Y3Co2In [P4/mmm, tetragonal] was studied in r2SCAN meta-GGA, where its Bader volume averaged over Y sites equals 16.7 Å3, its Bader volume averaged over Co sites equals 24.6 Å3 and its Bader volume averaged over In sites equals 32.6 Å3.

Within HSE06+D3, HgF [I4/mmm, tetragonal] (at 1.5 GPa) is found to have a unit-cell edge length a of 3.652 Å, a density of 9.953 g/cm3 and a relative volume change of -4.702 %. As measured, HgF (I4/mmm) at ambient pressure has a = 3.673, c = 10.884 Å and a density of 8.73 g/cm³ (given as specific gravity).

SO3 [P21/c] (+1% biaxial strain in the (010) plane) was studied in HSE06+D3(BJ), where its average volume per atom equals 13.6 Å3/atom. As measured, unstrained SO3 (P21/c) has a volume of 13.78 Å³/atom (diffraction).

Within r2SCAN+rVV10, RbLiNpBr6 [P-31c] is found to have a distance to the convex hull of 34 meV/atom, an E_coh per atom of 3.56 eV per atom, a density of 4.16 g/cm3 and a SOC-corrected formation energy of -1.746 eV per atom.

Ba2Ta5Nb10O32 [R3, rhombohedral] was studied in r2SCAN meta-GGA, where its density equals 6.95 g/cm3, its formation energy with respect to competing phases equals -1 meV/atom and its electronic density of states at the Fermi level N(E_F) equals 0.17 per eV per atom.

Within r2SCAN+rVV10, amorphous C59H41 at 1.718 g/cm³ (remark: a learned potential made the glass) is found to have a c_v (harmonic, 100 K) of 0.254 J g⁻¹ K⁻¹, a c_v (harmonic, 150 K) of 0.441 J g⁻¹ K⁻¹, a c_v (harmonic, 200 K) of 0.632 J g⁻¹ K⁻¹, a c_v (harmonic, 250 K) of 0.826 J g⁻¹ K⁻¹, a c_v (harmonic, 300 K) of 1.02 J g⁻¹ K⁻¹ and a c_v (harmonic, 400 K) of 1.39 J g⁻¹ K⁻¹.

CoAl(110)/Ta-terminated tungsten carbide-structured TaN(0001) was studied in r2SCAN+rVV10, where its interfacial work of separation equals 5.13 J/m², its interfacial work of adhesion (bounded above by 2γ of the metal) equals 5.13 J/m², its contact angle θ equals 23.0 ° and its interface spacing equals 2.26 Å.

Within r2SCAN meta-GGA, the (001) face of ThNi2RuBe2 [Cmmm, orthorhombic] (no spin) is found to have a surface energy γ of 2.23 J/m².

HgCd4Te5 [R3m] was studied in r2SCAN + SOC (remark: The undoped crystal's own electrons and holes change the coefficient by 10 μV/K or more up to 10¹⁸ per cm³ at 600 K and up to 10¹⁹ at 900 K, and the second set's often at heavier doping and lower temperature too. Those values, of which some even have their sign reversed, hang on the gap, and on giving electrons and holes the same relaxation time. r2SCAN usually makes a gap too narrow. HSE06 gives these bands a gap of 0.75 eV), where its S_a (undoped, 300 K) equals -455 uV/K, its S_a (undoped, 600 K) equals -260 uV/K and its S_a (undoped, 900 K) equals -192 uV/K.

Within r2SCAN meta-GGA, La4Zn2S [C2/m] is found to have a largest local spin moment inside an integration sphere of 0.16 Bohr magnetons.

Ti2InN(0001) (P6_3/mmc) on top of Ga2Te5(100) (I4/m) was studied in r2SCAN+rVV10, where its shortest interatomic distance across the interface equals 2.61 Å and its interface dipole equals -0.33 eV.

Within PET-MAD-S 1.6 (machine-learned potential), Nb11W [Immm, orthorhombic] (at 5 GPa) is found to have an average volume per atom of 17.3 Å3/atom.